Simulation summary

compound & symmetry & system & experiment & functional & remark & V/N [Å³ per atom] \\
\hline
SnHg2S2Te & I4/mmm & - & - & PBEsol & - & 24.1 \\
LaB3O6 & R3 & - & LaB3O6 (C2/c): volume 10.53 Å³/atom (diffraction) & HSE06 & - & 8.7 \\
SnZnCu2O4 & P-1 & C2/m-type ordering & - & PBEsol & - & 12.5 \\
TaW5 & Cmmm & -1.2% uniaxial strain along [001] & - & HISS & - & 15.9 \\
TaTe2 & Pnma & - & TaTe2 (C2/m): volume 26.32 Å³/atom (diffraction) & r2SCAN+rVV10 & - & 26.8 \\
C10H16N2O2 & P-1 & pressurized to 1 GPa & C10H16N2O2 (P-1) at ambient pressure: volume 8.25 Å³/atom (150 K, diffraction) & r2SCAN+D3(BJ) & - & 7.5 \\
calcite calcium carbonate & - & - & volume 12.25 Å³/atom (297 K, diffraction) & BLYP & - & 13.0 \\
TlRb2SbO4 & Imm2 & - & - & PBEsol & - & 22.1 \\
TlSm & P4/mmm & - & volume 27.63 Å³/atom (diffraction) & r2SCAN & - & 28.1 \\
ordered Sc0.5Al0.25Ga0.25N & Pm & pressurized to 5 GPa & - & PBEsol & - & 11.5 \\
PbCdC2O6 & R-3 & - & - & r2SCAN & - & 13.1 \\
Ag2Ba3N & C2/c & - & - & r2SCAN & - & 34.1 \\
NiCuTe & F-43m & - & - & PET-OMat-S (machine-learned potential) & - & 16.9 \\
MnFe3Sn2(PO4)6 & R3 & - & - & r2SCAN+U & - & 12.3 \\
ZrSi5N8 & F-43m & - & - & r2SCAN & - & 9.2 \\
Fr4H3F & Pm-3m & - & - & r2SCAN+rVV10 & - & 31.0 \\
MgPtAl2 & Cmcm & - & - & r2SCAN & - & 17.2 \\
GaZn4Ge & Pmmm & - & - & PBEsol & - & 15.6 \\
Sn2CeNa3S6 & C2/m & - & - & r2SCAN & - & 23.2 \\
BaW(PO4)2 & C2/m & - & - & r2SCAN+U & - & 14.2 \\
Cs2MgPbTe4 & I-42m & - & - & MS-B86bl & - & 44.1 \\
AlCoCuO4 & P4_1 & - & - & r2SCAN+U & - & 9.4 \\
ScSH & P-6m2 & - & - & MS2 & - & 12.4 \\
MgSbS2Br & C2/m & - & - & r2SCAN & - & 23.8 \\
Sn2Mn2Lu & I4/mmm & - & - & r2SCAN & not the ground state & 21.9 \\
Al3AuFeMn & I4/mmm & - & - & PBEsol & - & 13.2 \\
MoTiTa2Si4 & Pmm2 & - & - & HISS & - & 15.0 \\
C13H21Cl2Ir & P-1 & - & - & r2SCAN+rVV10 & - & 9.0 \\
stannite copper cadmium tin sulfide & - & pressurized to 3 GPa & - & LDA & - & 19.5 \\
PdFe3P & Pm-3m & - & - & rVV10 & - & 14.9 \\
SnCs2P2 & Ibam & - & - & r2SCAN+rVV10 & - & 36.6 \\
Sr5CaAg4Zn2 & C2/m & - & - & PBEsol & - & 27.5 \\